Computed values

crystal, space group, system, method, remark, result, expt.
Cs2 Cu1 F6 Tl1, #12, -, r²SCAN, -, maximum magnetic moment on an individual atom 0.73 μ_B; magnetization 0.00 T; FM stabilisation energy against the most favourable competing order -8 meV per magnetic atom, -
LiGeSbTe3, Cm, -, HSE, -, theoretical E_g 0.2 eV, -
Mg1 Pd1 Te1, #216, -, r²SCAN, -, shear modulus G 24 GPa; E 66 GPa, -
BeZn3Se4, P-43m, -, DFT-LDA, -, volume per atom 20 A^3/atom, -
Mn3 S4, #12, -, r²SCAN, -, density 3.85 g cm⁻³; decomposition energy (negative if stable) 34 meV atom⁻¹; energy of cohesion 4.01 eV/atom; electronic density of states at the Fermi level N(E_F) 0.40 per eV per atom, -
N1 Ni3, #182, -, GGA-PBEsol, -, volume per atom 9 A^3/atom, -
NiAs-type MgSe, -, -, SCAN, -, volume per atom 20 A^3/atom, -
CaPtCd, P-62m, -, "phonons alone in r2SCAN, at 300 K", -, mean free path of conduction electrons at 300 K with the r2SCAN meta-GGA 17.9 nm, -
Cs1 Hf1 O3 Tl1, #12, -, r²SCAN, -, ΔH_f -2.4 eV/atom, -
O19 U8, #193, -, r2SCAN+U, -, maximum magnetic moment on an individual atom 1.70 μ_B; magnetization 0.00 T; FM stabilisation energy against the most favourable competing order -3 meV per magnetic atom, -
tetragonal Ag2HgI4, -, -, "at 0 K, r2SCAN", -, maximum r_ij^S 14.33 pm/V; maximum clamped electro-optic figure of merit n³r 160.3 pm/V; largest clamped electro-optic figure of merit n³r/ε with ε along the field 18.32 pm/V, -
Pt1 Ti1 Zn2, #225, -, r2SCAN+rVV10, -, ΔH_f -0.5 eV/atom, -
Ca1 Pb3, #221, -, GGA-PBEsol, -, bulk modulus B_0 44 GPa, -
Dy3 Ge5 Li2 Mg4, #166, -, r²SCAN, -, density 5.23 g cm⁻³; electronic density of states at the Fermi level N(E_F) 0.279 per eV per atom, -
rutile GeO2, #136, "+1.5% (001) biaxial strain, out-of-plane dimension fixed", GGA-PBEsol, -, mean nearest-neighbour distance 1.891 angstrom; min. O–1NN distance 1.891 angstrom; longest O–neighbour distance in the first coordination sphere 1.957 angstrom, -
N1 Nd1 O1 Sr1, #123, "temperature: 600, doping: 20", a constant relaxation time in r2SCAN with spin-orbit coupling, -, "n-type Seebeck coefficient S (CRTA, n = 10²⁰ cm⁻³, T = 600 K) -145 μV K⁻¹; p-type Seebeck coefficient S (CRTA, p = 10²⁰ cm⁻³, T = 600 K) 194 μV K⁻¹", -
SnZn2O3, I4/mmm, -, AM05, doubtful: it includes the strain energy of another functional's geometry, ΔH_f -1.1 eV/atom, -
Ti3TlC, Pm-3m, -, r²SCAN, -, theoretical E_g 0.0 eV, -
Ba8 Mn13 O40 Pd3, #2, -, r2SCAN+U, -, decomposition energy (negative if stable) 19 meV atom⁻¹, -
Br1 Cl1 Pb1, #31, -, r²SCAN, -, density 5.60 g cm⁻³, -
Al4 Ca1 Na1, #216, -, r²SCAN, -, density 2.27 g cm⁻³; decomposition energy (negative if stable) 21 meV atom⁻¹; energy of cohesion 3.08 eV/atom; electronic density of states at the Fermi level N(E_F) 0.60 per eV per atom, -
Cr3Si-type Nb3Sb, -, -, GGA-PBE, -, volume per atom 19 A^3/atom, volume = 18.24 Å³/atom (diffraction)
B1 Cu1 Se4 Si1, #82, -, r²SCAN, -, ΔH_f -0.3 eV/atom, -
Be1 K1 O4 P1, #33, -, r²SCAN, -, density 2.72 g cm⁻³; decomposition energy (negative if stable) -86 meV atom⁻¹; energy of cohesion 5.46 eV/atom, -
chalcopyrite MgSiP2, I-42d, -, HSE, -, theoretical minimum direct band gap 2.00 eV; density 2.28 g cm⁻³; decomposition energy (negative if stable) -68 meV atom⁻¹, "band gap = 2.03 eV (chalcopyrite, 298 K, pseudodirect, E perpendicular to c, photoconductivity), density = 2.3 g/cm³ (chalcopyrite, 298 K, X-ray)"
K1 Se2 Y1, #166, -, GW (G0W0 from r2SCAN), -, theoretical E_g 3.6 eV, -
Cr1 Na3 O4, #121, -, r2SCAN+U, -, theoretical minimum direct band gap 0.74 eV, -
ZrWN, P4/nmm, -, PET-MAD-S 1.6 (machine-learned potential), -, modulus of rigidity (Hill average) 70.98 GPa; Hill-averaged Young's modulus 187.9 GPa; elastic stiffness constant C11 293.3 GPa; elastic stiffness constant C12 195.6 GPa; elastic stiffness constant C13 109.2 GPa; elastic stiffness constant C33 229.7 GPa, -
Hf1 Nb1 Te1, #129, -, optB88-vdW, -, density 9.42 g cm⁻³; electronic density of states at the Fermi level N(E_F) 0.78 per eV per atom, -
Fe1 Mo1 O6 Pb2, #225, -, r2SCAN+rVV10, -, maximum magnetic moment on an individual atom 3.76 μ_B; magnetization 0.38 T; Fermi-level spin polarization magnitude 100 %; FM stabilisation energy against the most favourable competing order 113 meV per magnetic atom, -
wurtzite-derived Mg2SbN3, #36, -, HSE, -, theoretical E_g 2.7 eV, -
F6 Rb3 Y1, #139, -, r²SCAN, -, ΔH_f -3.5 eV/atom, -